Task: estimate the r2SCAN + SOC result for SrSnSe2 (strontium tin selenide) (space group Cm) (remark: The undoped crystal's own electrons and holes change the coefficient by 10 μV/K or more up to 10¹⁸ per cm³ at 600 K and up to 10¹⁹ at 900 K, and the second set's often at heavier doping and lower temperature too. Those values hang on the gap, and on giving electrons and holes the same relaxation time. r2SCAN usually makes a gap too narrow. HSE06 gives these bands a gap of 0.62 eV).
Answer: intrinsic conductivity per relaxation time σ/τ at room temperature along the least conductive axis 5.3e-05 ×10¹⁸ per Ω m s, intrinsic conductivity per relaxation time σ/τ at 600 K along the least conductive axis 0.018 ×10¹⁸ per Ω m s and intrinsic conductivity per relaxation time σ/τ at 900 K along the least conductive axis 0.15 ×10¹⁸ per Ω m s

Task: estimate the r2SCAN+U result for KVMoF6 (potassium vanadium molybdenum fluoride) (space group P312).
Answer: main component Vzz of the EFG tensor at K -1.72 ×10²¹ V/m², (Vxx − Vyy)/Vzz at the K site 0.00, magnitude of CQ(K) 2.51 MHz, highest K NQR frequency 1.25 MHz, main component Vzz of the EFG tensor at V 0.68 ×10²¹ V/m² and (Vxx − Vyy)/Vzz at the V site 0.00

Q: What does r2SCAN give for Pd3AgAu4 intermetallic (space group I4/mmm)?
A: The second-order elastic constant C11 is 190 GPa, the second-order elastic constant C12 is 129 GPa, the second-order elastic constant C13 is 150 GPa, the second-order elastic constant C33 is 187 GPa, the second-order elastic constant C44 is 66.7 GPa and the second-order elastic constant C66 is 37.9 GPa.

Q: What does r2SCAN give for YAgGa (space group P-62m)?
A: The nearest-neighbour bond length d(Ag–Ga) is 2.74 angstrom and the nearest-neighbour bond length d(Y–Ga) is 3.01 angstrom.

Q: What does r2SCAN give for a (0 0 1)-oriented surface of La2CrO6 (lanthanum chromium oxide) (space group C2/c) (film 4.0 angstroms in thickness)?
A: The conduction band minimum below the vacuum level is 2.8 eV.

Task: estimate the rigid-ion Morse (force field) result for SrCaO2 (space group I41/amd).
Answer: bulk modulus B0 93 GPa

Q: What does r2SCAN give for Co2Cu3In5 (space group P3m1) (at 16 GPa)?
A: The dilatation ΔV/V is -14.13 %.

Q: What does r2SCAN+rVV10 give for WTe2I (space group Pmmn)?
A: The main component Vzz of the EFG tensor at W is -18.8 ×10²¹ V/m² and the (Vxx − Vyy)/Vzz at the W site is 0.89.

Q: What does r2SCAN give for La3RuAg2 intermetallic (space group Immm)?
A: The Im ε_inter at ħω = 0.5 eV is 57, the Im ε_inter at ħω = 0.75 eV is 31, the Im ε_inter at ħω = 1 eV is 29, the Im ε_inter at ħω = 1.25 eV is 26, the Im ε_inter at ħω = 1.5 eV is 24 and the Im ε_inter at ħω = 2 eV is 18.

Task: estimate the r2SCAN+rVV10 result for the MoB(110) (α-MoB type)/Rh(111) interface (remark: this method failed its lab check).
Answer: ideal work of separation (W_sep) 4.64 J/m², adhesion work (no more than twice the surface energy of the metal) 4.64 J/m² and equilibrium wetting angle θeq 42 °

Q: What does r2SCAN give for BaY2NiO5 (barium yttrium nickel oxide) (space group Immm) (remark: not the ground state)?
A: The maximum local spin moment is 1.625 μB.

Q: What does HSE06 give for Mg3Zr2 intermetallic (space group R-3m) (remark: without LO-TO splitting)?
A: The highest-frequency Γ mode without LO–TO splitting is 245 cm⁻¹.

Task: estimate the PBEsol result for Ca2Ag6AlGa3 intermetallic (space group P-6m2).
Answer: formation energy from the elements -0.3 eV atom⁻¹

Task: estimate the r2SCAN result for MgRh2SnO6 (magnesium rhodium tin oxide) (space group R3).
Answer: number of electrons in occupied 2p states per O atom 5.0 and band center ε_2p − E_VBM of occupied O states -4.13 eV

Task: estimate the HSE06 result for La2Pt2O7 (lanthanum platinum oxide) (space group Fd-3m).
Answer: clamped-ion dielectric permittivity ε(∞) 6.01, refraction index 2.45, refractive index anisotropy (Δn) 0.000, normal-incidence reflectivity from ε∞ 0.177 and electronic polarisability 21.9 Å³ per formula unit

Q: What does r2SCAN+rVV10 give for C12H13NO3RuSi (space group P-1)?
A: The volume is 11 A^3/atom.

Q: What does r2SCAN give for Y6Pt13Al4 intermetallic (space group Im-3m)?
A: The number of electrons in occupied 4d states per Y atom is 2.0, the centre of gravity of the occupied Y 4d states with respect to the Fermi energy is -3.27 eV, the number of electrons in occupied 5d states per Pt atom is 9.0, the centre of gravity of the occupied Pt 5d states with respect to the Fermi energy is -3.76 eV, the number of electrons in occupied 3p states per Al atom is 2.2 and the centre of gravity of the occupied Al 3p states with respect to the Fermi energy is -4.05 eV.

Q: What does HSE06 give for Cu2MnGeSe4 (space group I-42m)?
A: The clamped-ion dielectric permittivity ε(∞) is 7.98, the refraction index is 2.83, the refractive index anisotropy (Δn) is 0.130, the normal-incidence reflectivity from ε∞ is 0.228 and the electronic polarisability is 29.8 Å³ per formula unit.

Task: estimate the r2SCAN result for V2CSb (space group R-3m).
Answer: main component Vzz of the EFG tensor at Sb -25.2 ×10²¹ V/m², (Vxx − Vyy)/Vzz at the Sb site 0.00, magnitude of CQ(Sb) 330 MHz and highest Sb NQR frequency 99.1 MHz

Task: estimate the r2SCAN+rVV10 result for CsKGeBr4 (space group I4mm).
Answer: volume 36 A^3/atom

Q: What does r2SCAN give for CuAl intermetallic (space group Pmma)?
A: The volume is 13 A^3/atom.
Experiment gives CuAl (C2/m) a volume of 14.03 Å³/atom (diffraction).

Task: estimate the r2SCAN result for Rh2ZnIn intermetallic (space group P4/mmm).
Answer: ωp 5.60 eV, Fermi-surface rms average of vF 7.52 ×10⁵ m/s, resistivity–mean free path product (ρλ) 12.9 ×10⁻¹⁶ Ω m², ωp,min 5.59 eV, maximum plasma energy ħω_p 5.62 eV and ρ × λ (best axis) 12.7 ×10⁻¹⁶ Ω m²

Task: estimate the r2SCAN result for CaLaIn6 intermetallic (space group P4/mmm).
Answer: Ca 3d contribution to N(EF) in states per eV per Ca atom 0.45, La 5d contribution to N(EF) in states per eV per La atom 0.74, La 4f contribution to N(EF) in states per eV per La atom 0.16, In 5s contribution to N(EF) in states per eV per In atom 0.11 and In 5p contribution to N(EF) in states per eV per In atom 0.36

Q: What does HSE06 give for ScTaPt4Ga2 intermetallic (space group P-6m2) (at 9 gigapascals)?
A: The N(E) within ~0.2 eV of EF is 0.332 states/eV per atom.

Q: What does r2SCAN give for Sc2RhAl8 intermetallic (space group P4/mmm)?
A: The main component Vzz of the EFG tensor at Sc is -0.29 ×10²¹ V/m², the (Vxx − Vyy)/Vzz at the Sc site is 0.00, the magnitude of CQ(Sc) is 1.54 MHz and the highest Sc NQR frequency is 0.330 MHz.

Task: estimate the r2SCAN result for the Ti4FeCoPd3Sn4 (1 0 0) surface (space group P4_2mc).
Answer: E_surf 1.6 J/m²

Q: What does r2SCAN+rVV10 give for Fd-3m CoAl2O4(100) grown on P4mm BaTiO3(100)?
A: The separation work is 2.17 J/m², the minimum interfacial distance is 1.76 angstrom and the interfacial dipole energy is -0.04 eV.

Q: What does r2SCAN+rVV10 give for ClO2F (chloryl fluoride) (space group Cc)?
A: The valence-band hole effective mass at an angle of 22° to the reciprocal axis c* is 2.3 m0, the hole mass 4° off [10−1] is 6.8 m0 and the hole effective mass along the b axis is 9.4 m0.

Task: estimate the r2SCAN result for SrZrN2 (strontium zirconium nitride) (space group R-3m).
Answer: highest principal lattice thermal conductivity (LTC) at room temperature from an r2SCAN phonon BTE calculation 4.86 W m-1 K-1

Task: estimate the r2SCAN+rVV10 result for defect chalcopyrite zinc gallium telluride.
Answer: bulk modulus divided by modulus of rigidity 1.62, longitudinal elastic wave velocity (vl) 3.48 km s⁻¹, vt 2.02 km s⁻¹, average sound speed v_avg 2.25 km s⁻¹, θD 215 K and theoretical minimum κL 0.43 W m-1 K-1

Q: What does PBEsol give for monoclinic Cr3Se4 (space group C2/m)?
A: The minority-spin electron-phonon coupling constant λ is 0.26 and the λtr (minority spin) is 0.28.

Task: estimate the r2SCAN result for Y2Ir4AlSi3 (space group P-4m2).
Answer: nearest-neighbour bond length d(Ir–Si) 2.36 angstrom, nearest-neighbour bond length d(Ir–Al) 2.46 angstrom and nearest-neighbour bond length d(Y–Ir) 3.11 angstrom